Simulation summary

Cl5 Cr2 Rb1 (space group Cmmm)
functional: r²SCAN+U+rVV10
magnetic moment: 0.00 μB per atom

beta-tantalum oxide nitride (space group P2₁/c), (111) surface
functional: r2SCAN
E_surf: 1.57 J m⁻²

TlCuF3 (space group P4/mmm)
functional: r2SCAN
largest atomic magnetic moment: 0.87 μ_B
saturation magnetization: 0.17 T
energy of the lowest non-ferromagnetic order relative to the ferromagnetic state: 4 meV per magnetic atom

D022 hafnium trialuminide (space group I4/mmm)
functional: PBEsol
atomic volume: 16.9 Å^3/atom

Sr2Bi (space group I4/mmm)
functional: r2SCAN
atomic volume: 39.5 Å^3/atom
measured: volume 36.98 Å³/atom (diffraction)

Al2 Cs2 O7 Sb2 (space group P3̄m1)
functional: r2SCAN
formation energy from the elements: -2.33 eV per atom

NaCl (table salt)
functional: r2SCAN
remark: doubtful: it includes the strain energy of another functional's geometry
formation energy from the elements: -2.10 eV per atom
measured: formation enthalpy -411 kJ/mol (298 K, bomb calorimetry)

C2 Si1 Zr1 (space group R3m)
functional: PBEsol
remark: doubtful: the cell is unstable against strain in DFT
elastic modulus C11: 283.4 GPa
elastic modulus C12: 93.17 GPa
elastic modulus C13: 96.33 GPa
elastic modulus C33: 363.1 GPa
elastic modulus C44: -18.63 GPa

Lu1 Na1 O2 (space group I4₁/amd), (001) surface, thickness t = 7.5 Å
functional: PBE0@PBE
conduction band minimum below the vacuum level: 1.05 eV

Cl1 K2 Nb1 O3 (space group Aem2)
functional: r²SCAN+rVV10
atomic volume: 16.9 Å^3/atom

Ba3 Mo1 O6 (space group Fm3̄m)
functional: BEEF-vdW
atomic volume: 17.8 Å^3/atom

Cu2 F10 Mn1 Ni2 (space group P2₁/c)
functional: r²SCAN+U
largest atomic magnetic moment: 4.13 μ_B
saturation magnetization: 0.00 T
energy of the lowest non-ferromagnetic order relative to the ferromagnetic state: -42 meV per magnetic atom

Ac1 Nb1 O4 (space group I4₁/a)
functional: r2SCAN
pressure coefficient of the highest zone-center phonon frequency: 2.63 cm⁻¹ per GPa
mode Grüneisen parameter γi for the highest zone-centre optical mode: 0.35
dω/dP of the highest Raman-active mode: 2.63 cm⁻¹ per GPa
minimum Grüneisen parameter of zone-center modes above 50 cm⁻¹: -2.37
B (hydrostatic compression): 109 GPa
maximum phonon frequency ω_max at the Gamma point (no NAC): 814 1/cm

Ge1 Pt2 Rh1 (space group Fmmm)
functional: r2SCAN
mass per unit volume: 15.90 g/cm^3
decomposition energy (negative if stable): -6 meV/atom
E_coh: 5.51 eV per atom
total density of states (TDOS) at EF: 0.86 per eV per atom

SrPbF4 (space group P4/mmm)
functional: PBEsol
static dielectric constant κ: 16.5

Hg2CdSe2I2 (space group P-4m2)
functional: r²SCAN+rVV10
mass per unit volume: 6.51 g/cm^3
decomposition energy (negative if stable): 43 meV/atom
E_coh: 2.00 eV per atom